Calculated properties

formula & symmetry & case & expt. & theory & remark & result \\
\hline
RhSr₂As₂ & C2/m, #12 & - & - & r²SCAN+rVV10 & - & bare Drude plasma energy 2.93 eV; lowest principal unscreened plasma frequency 1.52 eV; lowest plasmon frequency 13.23 eV; solar-weighted absorptance of an optically thick sample 56 %; VLT (10 nm film) 50 %; hyperbolic bandwidth 0.09 eV \\
Rh2TeO6 & P42/mnm & - & - & r²SCAN with spin–orbit coupling & The undoped crystal's own electrons and holes change the coefficient by 10 μV/K or more up to 10²⁰ per cm³ at 300 K, up to 10²¹ at 600 K and up to 10²¹ at 900 K, and the second set's often at heavier doping and lower temperature too. Those values, of which some even have their sign reversed, hang on the gap, and on giving electrons and holes the same relaxation time. r2SCAN usually makes a gap too narrow. HSE06 gives these bands a gap of 1.50 eV & Seebeck coefficient along a at zero doping and T = 300 K -209 μV K⁻¹; Seebeck coefficient along a at zero doping and T = 600 K -162 μV K⁻¹; Seebeck coefficient along a at zero doping and T = 900 K -146 μV K⁻¹; intrinsic Seebeck coefficient along the c axis at room temperature 52 μV K⁻¹; intrinsic Seebeck coefficient along the c axis at 600 K -43 μV K⁻¹; intrinsic Seebeck coefficient along the c axis at 900 K -78 μV K⁻¹ \\
InPt₅P & P4/mmm, #123 & - & - & r2SCAN & - & bulk elastic modulus 225 GPa \\
CsGeTeS2 & P1 & - & - & r2SCAN & - & wavenumber of the lowest-lying optical phonon at the Brillouin zone centre (negative if imaginary) 31.28 1/cm; ε∞ (isotropic average) 4.986; isotropically averaged refractive index n(λ → ∞) 2.233 \\
melilite-type FeBa₂Ge₂O₇ & - & at 300 K & - & r²SCAN+U & - & phonon frequency at which cumulative κ_lat reaches 50% of the total 39 1/cm; phonon frequency at which cumulative κ_lat reaches 90% of the total 266 1/cm \\
orthorhombic BaSi₂ & Pnma, #62 & +1% uniaxial strain along [001] & BaSi2 (orthorhombic, Pnma): highest zone-centre phonon 486 cm⁻¹ (film, Raman microscopy) & PBEsol & without LO-TO splitting & top zone-centre optical mode 486 1/cm \\
A15 IrV₃ & Pm3̄n, #223 & - & a = 4.785 Å (Cr3Si type) & r²SCANh & - & unit cell dimension a 4.740 angstrom \\
Zn₃LaCa & Cmcm, #63 & - & - & r2SCAN & - & ε1 at 633 nm -11; imaginary relative permittivity (2nk) at 633 nm 12 \\
PuLaNa₂Se₄ & P2/m, #10 & - & - & r²SCAN+rVV10 shifted to the HSE06 gap & - & calculated E_onset − Eg 0.22 eV; direct absorption onset at α = 10 μm⁻¹ 3.64 eV; coefficient of direct absorption for 589 nm light 0.00 per μm; limiting efficiency of a 0.5-micrometre-thick solar cell based on the direct absorption spectrum 8.3 % \\
Mn2AsP & P-6m2 & - & - & r2SCAN & - & density of electronic states at εF 0.44 per eV per atom \\
Cu₃CaO₄ & Cmmm, #65 & at 300 K & - & r2SCAN & - & median group velocity of heat-carrying phonons along the direction of lowest thermal conductivity 2.6 km s⁻¹; median lifetime of the phonons responsible for heat conduction along the hardest heat-flow direction 2.7 ps \\
Al₂Ca₃O₆ & I4/mmm, #139 & at 600 K & - & r2SCAN & - & cubic anharmonicity of the forces at classical thermal amplitudes as a percentage of the harmonic term 18; % of heat-carrying phonon scattering from 4ph processes 20; percentage of κ_lat carried by phonon coherences 26 \\
C₂H₁₂FFeN₆O₈S₂ & C2/c, #15 & - & - & r²SCAN+rVV10 & - & heat of formation -0.90 eV per atom \\
Lu₈Y₇GaO₃₂ & Cm, #8 & - & - & r2SCAN & - & bulk elastic modulus 159 GPa \\
C5FeO5 & C2/c & +2.4% biaxial strain in the (100) plane, other dimensions held & - & rVV10 & doubtful & orientationally averaged effective hole mass (harmonic average) 6.486 mₑ \\
Ca3Pd4Bi8 & Pbam & - & - & r²SCAN+rVV10 & - & hyperbolic bandwidth 0.00 eV; absorptive part ε2 of the interband dielectric function averaged from 800 to 2500 nm 44 \\